DFT results

r2SCAN+rVV10 run on AlBiSr₂Se₅ (space group Cmc2₁, No. 36) finished: elastic tensor component C11 = 94.6 GPa, elastic tensor component C12 = 27.2 GPa, elastic tensor component C13 = 32.3 GPa, elastic tensor component C22 = 63.5 GPa, elastic tensor component C23 = 34.1 GPa, elastic tensor component C33 = 62.7 GPa
r²SCAN run on Ca₂SnO₄ (dicalcium stannate) (space group Pbam, No. 55) finished: elastic tensor component C11 = 260 GPa, elastic tensor component C12 = 90.0 GPa, elastic tensor component C13 = 60.7 GPa, elastic tensor component C22 = 185 GPa, elastic tensor component C23 = 92.9 GPa, elastic tensor component C33 = 266 GPa
r²SCAN run on MnBa₅N₅ (space group C2/m, No. 12) finished: elastic tensor component C44 = 7.8 GPa, elastic tensor component C55 = 17.8 GPa, elastic tensor component C66 = 28.9 GPa, elastic tensor component C15 = -0.2 GPa, elastic tensor component C25 = -2.2 GPa, elastic tensor component C35 = 5.4 GPa
r²SCAN run on ScNiZn (space group P-62m) finished: elastic tensor component C11 = 154 GPa, elastic tensor component C12 = 91.6 GPa, elastic tensor component C13 = 100 GPa, elastic tensor component C33 = 126 GPa, elastic tensor component C44 = 41.5 GPa
r²SCAN run on AgPd₃Hf₂ (space group P4mm, No. 99) finished: elastic tensor component C11 = 214 GPa, elastic tensor component C12 = 153 GPa, elastic tensor component C13 = 117 GPa, elastic tensor component C33 = 259 GPa, elastic tensor component C44 = 67.3 GPa, elastic tensor component C66 = 106 GPa
r²SCAN run on ScTiFeCo (space group F-43m) finished: elastic tensor component C11 = 253 GPa, elastic tensor component C12 = 59.8 GPa, elastic tensor component C44 = 60.8 GPa
r2SCAN+U run on Fe₃O₂F₄ (space group C2/m, No. 12) finished: elastic tensor component C11 = 319 GPa, elastic tensor component C12 = 41.2 GPa, elastic tensor component C13 = 98.7 GPa, elastic tensor component C22 = 228 GPa, elastic tensor component C23 = 108 GPa, elastic tensor component C33 = 234 GPa
r²SCAN run on AgLa₂S₄ (space group P2₁/c, No. 14) finished: elastic tensor component C46 = -7.1 GPa
r2SCAN+U run on MgCrSF5 (space group P-1) finished: elastic tensor component C44 = 34.3 GPa, elastic tensor component C55 = 23.5 GPa, elastic tensor component C66 = 35.2 GPa, elastic tensor component C14 = 16.5 GPa, elastic tensor component C15 = 0.9 GPa, elastic tensor component C16 = 2.0 GPa
r2SCAN+rVV10 run on C₅H₆N₂S (space group C2/c, No. 15) finished: elastic tensor component C11 = 30.8 GPa, elastic tensor component C12 = 9.5 GPa, elastic tensor component C13 = 8.3 GPa, elastic tensor component C22 = 16.7 GPa, elastic tensor component C23 = 5.6 GPa, elastic tensor component C33 = 37.3 GPa
r²SCAN run on Ga₁₂AgSc₄ (space group Im3̄m, No. 229) finished: elastic tensor component C11 = 137 GPa, elastic tensor component C12 = 60.4 GPa, elastic tensor component C44 = 40.9 GPa
r²SCAN run on Ru₅Cr₂V (space group Fmm2, No. 42) finished: elastic tensor component C11 = 398 GPa, elastic tensor component C12 = 158 GPa, elastic tensor component C13 = 199 GPa, elastic tensor component C22 = 451 GPa, elastic tensor component C23 = 143 GPa, elastic tensor component C33 = 415 GPa
r2SCAN+rVV10 run on Ta2WSeS5 (space group Cm) finished: elastic tensor component C11 = 217 GPa, elastic tensor component C12 = 61.2 GPa, elastic tensor component C13 = 8.2 GPa, elastic tensor component C22 = 218 GPa, elastic tensor component C23 = 7.8 GPa, elastic tensor component C33 = 49.9 GPa
r2SCAN+rVV10 and r2SCAN run on NbAg₃Te₂S₂ (space group Cmm2, No. 35) finished: elastic tensor component C44 = 7.3 GPa, elastic tensor component C55 = 6.0 GPa, elastic tensor component C66 = 19.6 GPa
r²SCAN run on Ca2IrAu3Ga4 (space group P-4m2) finished: elastic tensor component C11 = 125 GPa, elastic tensor component C12 = 81.4 GPa, elastic tensor component C13 = 84.5 GPa, elastic tensor component C33 = 153 GPa, elastic tensor component C44 = 42.4 GPa, elastic tensor component C66 = 47.5 GPa
r²SCAN run on IrP₃O₉ (space group P1̄, No. 2) finished: elastic tensor component C11 = 71.8 GPa, elastic tensor component C12 = 10.5 GPa, elastic tensor component C13 = 22.8 GPa, elastic tensor component C22 = 47.9 GPa, elastic tensor component C23 = 4.5 GPa, elastic tensor component C33 = 62.8 GPa
r²SCAN run on Pd₂Ni₂TiZrHfAs₄ (space group Pm, No. 6) finished: elastic tensor component C46 = -0.9 GPa
r²SCAN run on Zn₆NbTi (space group P4/mmm, No. 123) finished: elastic tensor component C11 = 171 GPa, elastic tensor component C12 = 89.5 GPa, elastic tensor component C13 = 97.6 GPa, elastic tensor component C33 = 169 GPa, elastic tensor component C44 = 91.5 GPa, elastic tensor component C66 = 87.8 GPa
r2SCAN+rVV10 run on C12H8O14Sr2 (space group P-1) finished: elastic tensor component C11 = 56.9 GPa, elastic tensor component C12 = 9.0 GPa, elastic tensor component C13 = 12.8 GPa, elastic tensor component C22 = 46.2 GPa, elastic tensor component C23 = 34.0 GPa, elastic tensor component C33 = 149 GPa
r²SCAN run on Sn₃Ti₅ (space group P6₃/mcm, No. 193) finished: elastic tensor component C11 = 197 GPa, elastic tensor component C12 = 117 GPa, elastic tensor component C13 = 45.6 GPa, elastic tensor component C33 = 221 GPa, elastic tensor component C44 = 52.7 GPa
r²SCAN run on ZnBiAg₂F₈ (space group P2/m, No. 10) finished: elastic tensor component C11 = 24.2 GPa, elastic tensor component C12 = 41.4 GPa, elastic tensor component C13 = 23.4 GPa, elastic tensor component C22 = 136 GPa, elastic tensor component C23 = 47.8 GPa, elastic tensor component C33 = 91.6 GPa
r²SCAN run on TiNb11 (space group Cmmm) finished: elastic tensor component C44 = 10.7 GPa, elastic tensor component C55 = 11.7 GPa, elastic tensor component C66 = 53.8 GPa
r²SCAN run on cubic niobium(III) nitride finished: elastic tensor component C11 = 703 GPa, elastic tensor component C12 = 137 GPa, elastic tensor component C44 = 73.7 GPa [lab value: C11 608 GPa (295 K, neutron scattering), C12 134 GPa (295 K, neutron scattering), C44 117 GPa (295 K, neutron scattering)]
r2SCAN+U run on AlCoMg₃₀O₃₂ (space group P4/mmm, No. 123) finished: elastic tensor component C11 = 311 GPa, elastic tensor component C12 = 98.0 GPa, elastic tensor component C13 = 96.3 GPa, elastic tensor component C33 = 312 GPa, elastic tensor component C44 = 150 GPa, elastic tensor component C66 = 151 GPa
r²SCAN run on GaAu₅Ag₄ (space group P1̄, No. 2) finished: elastic tensor component C45 = 3.2 GPa, elastic tensor component C46 = 3.1 GPa, elastic tensor component C56 = 4.4 GPa
r²SCAN run on ScLaSi₃ (space group Cmcm, No. 63) finished: elastic tensor component C44 = 35.7 GPa, elastic tensor component C55 = 83.4 GPa, elastic tensor component C66 = 58.4 GPa
r²SCAN run on Na₂Cu₂P₂O₇F₂ (space group C2/c, No. 15) finished: elastic tensor component C44 = 49.0 GPa, elastic tensor component C55 = 27.3 GPa, elastic tensor component C66 = 33.8 GPa, elastic tensor component C15 = 20.1 GPa, elastic tensor component C25 = -7.3 GPa, elastic tensor component C35 = 6.3 GPa
r²SCAN run on Rh₂CoTe₄ (space group C2/m, No. 12) finished: elastic tensor component C11 = 108 GPa, elastic tensor component C12 = 31.5 GPa, elastic tensor component C13 = 40.8 GPa, elastic tensor component C22 = 152 GPa, elastic tensor component C23 = 62.9 GPa, elastic tensor component C33 = 108 GPa
r2SCAN+rVV10 run on RhO₂F₄ (space group P1̄, No. 2) finished: elastic tensor component C44 = 3.7 GPa, elastic tensor component C55 = 7.3 GPa, elastic tensor component C66 = 14.9 GPa, elastic tensor component C14 = -0.8 GPa, elastic tensor component C15 = 1.1 GPa, elastic tensor component C16 = 0.4 GPa
r²SCAN run on Rb2Li2GeO4 (space group P-1) finished: elastic tensor component C45 = -1.9 GPa, elastic tensor component C46 = -0.5 GPa, elastic tensor component C56 = -8.0 GPa
r²SCAN run on B19′ CuZr martensite finished: elastic tensor component C46 = 2.8 GPa
r2SCAN+rVV10 run on C₁₂H₂₄MgO₂ (space group P1̄, No. 2) finished: elastic tensor component C45 = -0.6 GPa, elastic tensor component C46 = -1.4 GPa, elastic tensor component C56 = -1.9 GPa